NbMo₃ [Immm, No. 71] by the RPA on formation and cohesion (on PBEsol's orbitals) => formation energy by the RPA -0.09 eV per atom
HfSTe, sheet by MS2 => density of states within about 0.2 eV of the Fermi level 0.199 states/eV per atom
GeSiP2 [Cm], sheet, 2 layers by MACE-MPA-0+D3(BJ) (machine-learned potential) => cleavage energy 0.54 J/m2
YAl₂ [Fd-3m, No. 227] by LAK => volume 20.4 Å³/atom
Cs₄OCl₂ [I4/mmm, No. 139] by r2SCAN+rVV10 => density 3.74 g/cm³, energy above competing phases 78 meV/atom, cohesive energy 3.01 eV/atom
LuPd₂Si₂ [I4/mmm, No. 139] by rSCAN => volume 16.5 Å³/atom
MgMoN₂ [P6₃/mmc, No. 194], -1% (0001) biaxial strain by HSE06@PBE => calculated smallest direct gap 2.398 eV
Li₁₀Hf₂MoN₈ [P2₁/m, No. 11] by r2SCAN => holes' distance to the next band at their edge 0.05 eV, electrons' least distance to the next band, among the states near their edge 0.12 eV, holes' least distance to the next band, among the states near their edge 0.00 eV, distance from the electrons' edge to the other spin's 0.00 eV, distance from the holes' edge to the other spin's 0.00 eV
Sc₂GaN₃ [I4/mmm, No. 139] by PBE (remark: doubtful: it includes the strain energy of another functional's geometry) => energy of formation -1.22 eV/atom
Li3PdHF2 [P-6m2] by r2SCAN => density 4.01 g/cm³, cohesive energy 3.71 eV/atom, states at Fermi level 0.072 per eV per atom
Rb₂AgMoF₆ [Fm-3m, No. 225] by r2SCAN+U (remark: the magnetic order is undecided) => largest atomic moment 1.74 μB, magnetisation 0.20 T, lead of parallel spins over the best other order 0.0 meV per magnetic atom
LaTiTaO₆ [Cm, No. 8] by r2SCAN+rVV10 (remark: without LO-TO splitting) => top optical phonon 803 cm-1
Li₂CuTaO₄ [P2₁/c, No. 14] by HSE06 => calculated band gap 3.55 eV
KSnP [P6₃mc, No. 186] by PET-OMAD-S (machine-learned potential) => elastic constant C44 16.68 GPa, Poisson's ratio (Hill average) 0.256, longitudinal speed of sound in a polycrystal 3.821 km/s, transverse speed of sound in a polycrystal 2.187 km/s, elastic Debye temperature 236.2 K
MgZnO₂ [P-6m2, No. 187], -2% (0001) biaxial strain by PBEsol => lowest optical phonon at the zone centre (negative if imaginary) 146.0 cm⁻¹, mean lattice thermal conductivity at 300 K 23.74 W/(m K), lattice thermal conductivity across the c axis at 300 K 20.26 W/(m K), lattice thermal conductivity along the c axis at 300 K 30.70 W/(m K), mean lattice thermal conductivity at 300 K with a single isotope of each element 24.82 W/(m K)
Cs₄CdP₂ [R-3m, No. 166] by r2SCAN => density 3.66 g/cm³, energy above competing phases -107 meV/atom, cohesive energy 1.97 eV/atom
rock-salt SrO [Fm-3m] by LDA => shear modulus (Hill average) 64.17 GPa, Young's modulus (Hill average) 159.9 GPa, elastic constant C11 209.9 GPa, elastic constant C12 52.25 GPa, elastic constant C44 55.90 GPa, Poisson's ratio (Hill average) 0.246; vs measured: shear modulus = 59 GPa (cubic, polycrystal, 293 K), Young's modulus = 143 GPa (cubic, 293 K, polycrystal average from single-crystal data), C11 = 175.47 GPa (rock salt, 298 K), C12 = 43.5 GPa (rock salt, single crystal), C44 = 59.5 GPa (single crystal, 200 K), Poisson's ratio = 0.235 (isotropic average of measured elastic constants)
B1 ScN by PBE => volume 11.5 Å³/atom; vs measured: volume = 11.39 Å³/atom (diffraction)
VCoB [Pnma, No. 62] by r2SCAN, from the optical spectrum => plasma energy of the free electrons 3.29 eV
BaIr₂P₂ [I4/mmm, No. 139] by r2SCAN => density 9.71 g/cm³, energy above competing phases 29 meV/atom, cohesive energy 5.58 eV/atom, states at Fermi level 0.50 per eV per atom
Rb2H2TeO5 [P-1] by r2SCAN => density 4.12 g/cm³, cohesive energy 3.66 eV/atom
AlCl₃ [C2/m, No. 12], two-dimensional structure, 2L by vdW-DF-cx => cleavage energy 0.27 J/m2
cubic AlAs by PBEsol => volume 22.9 Å³/atom; vs measured: volume = 22.67 Å³/atom (diffraction)
Li₄Sr₃CaAs₄ [P6₃mc, No. 186] by r2SCAN+rVV10 => volume 22.7 Å³/atom
EuRu₂Ge₂ [Fddd, No. 70] by r2SCAN => bulk modulus 107 GPa
B2PSb [R3m], +3% biaxial strain in the (0001) plane, other dimensions held by PBEsol => energy relative to the unstrained cell 25.43 meV/atom, mean in-plane stress, positive in tension 8.700 GPa
rock-salt TaC by PBEsol => density of states within about 0.2 eV of the Fermi level 0.307 states/eV per atom, mean Fermi velocity 9.836 10⁵ m/s, shear modulus (Hill average) 228.7 GPa, Young's modulus (Hill average) 562.5 GPa, elastic constant C11 774.2 GPa, elastic constant C12 133.9 GPa; vs measured: shear modulus = 216 GPa (room-temperature experiment of Brown et al. 1966), Young's modulus = 560 GPa, C11 = 550 GPa (B1, single crystal, neutron data), C12 = 150 GPa (B1, single crystal, neutron data)
TbMnSi [P4/nmm] by r2SCAN (remark: 4f levels left out) => calculated band gap 0.00 eV
CsO₃ [C2/m, No. 12] by r2SCAN => energy of formation -0.58 eV/atom
BaHCl [P4/nmm] by HSE06 => calculated band gap 4.46 eV
B1 CaS, 2 GPa by PBEsol => calculated smallest direct gap 2.942 eV; vs measured: CaS (Fm-3m) at ambient pressure: smallest direct gap = 5.3 eV
CsNiF4 [P4/mbm] by r2SCAN+U => energy of formation -2.34 eV/atom